| Compound | Space group | Case | Method | Remark | Result | measured |
|---|---|---|---|---|---|---|
| Sc4IrSb | P2_1/m | - | DFT (r2SCAN) | - | states at Fermi level with spin-orbit coupling 0.80 per eV per atom | - |
| NiSnAs | P21/c | - | DFT (r2SCAN) | - | electrons per atom (filled shells, Ni 3d) 8.8; band centre from the Fermi level (filled shells, Ni 3d) -2.49 eV; electrons per atom (filled shells, Sn 5s) 1.6; band centre from the Fermi level (filled shells, Sn 5s) -7.09 eV; electrons per atom (filled shells, Sn 5p) 2.4; band centre from the Fermi level (filled shells, Sn 5p) -3.49 eV | - |
| amorphous SiC19 (2.289 g/cm3) | - | - | r2SCAN+rVV10 | a learned potential made the glass; this method failed its lab check; its conductivities tend to be low | Allen-Feldman thermal conductivity at 300 K 1.64 W/(m K); thermal diffusivity at 300 K 0.939 mm²/s | - |
| LiTiRhSn | F-43m | - | PET-OMAD-S (machine-learned potential) | - | energy of formation -0.68 eV/atom | - |
| HgCd4S5 | R3m | Be interstitial defect (Be_i) | the study of a defect in DD-RSH-CAM (with r2SCAN+rVV10's lattice and size correction) | - | defect's donor level by DD-RSH-CAM, below the conduction-band bottom 0.15 eV; defect's deepest level by DD-RSH-CAM, from the nearer band edge 0.15 eV | - |
| Ra5TeS4 | C2/m | - | r2SCAN+rVV10 | - | field gradient Vzz (Te) 3.12 ×10²¹ V/m²; field gradient's asymmetry (Te) 0.58 | - |
| LuNiGa4 | Cmcm | - | DFT (r2SCAN) | - | mean Bader charge (Lu) 1.59 e; mean Bader charge (Ni) -0.78 e; mean Bader charge (Ga) -0.20 e | - |
| Na5Hf2F13 | C2/m | - | DFT (r2SCAN) | - | energy of formation -3.61 eV/atom | - |
| SbN2F5 | Immm | - | hybrid DFT (HSE06) | - | electronic permittivity 1.90; refractive index 1.38; birefringence 0.043; reflectance below the gap 0.025; electronic polarisability 7.17 Å³ per formula unit | - |
| V4Pd | Fmmm | - | DFT (r2SCAN) | - | elastic constant (C44) 25.0 GPa; elastic constant (C55) 53.2 GPa; elastic constant (C66) 78.5 GPa | - |
| NiAl (110)/1L WSi2N4 junction | - | - | r2SCAN+rVV10 | - | unrelaxed work of separation 0.327 J/m²; spacing 3.61 Å; work function of the contact 4.90 eV; change of vacuum level on adding the sheet -0.399 eV | - |
| MgScZr | P4/nmm | - | DFT (PBEsol) | without LO-TO splitting | top optical phonon 247 cm-1 | - |
| CsAsBr4 | P-1 | - | r2SCAN+rVV10 | - | density 4.40 g/cm³; energy above competing phases 29 meV/atom; cohesive energy 2.67 eV/atom | - |
| InIr5 | P-3m1 | - | DFT (PBEsol) | - | volume 14.8 Å³/atom | - |
| MnFe | P4/mmm | - | DFT (r2SCAN) | - | absorption of a small sphere in water (400 to 700 nm) 9.8 μm²/μm³; absorption of a small sphere in water (700 to 1350 nm) 3.7 μm²/μm³ | - |
| Ga2O3 | Pbcn | -1% uniaxial strain along [001] | DFT (r2SCAN) | - | volume 9.3 Å³/atom | unstrained Ga2O3 (C2/m): volume = 10.44 Å³/atom (273 K, diffraction) |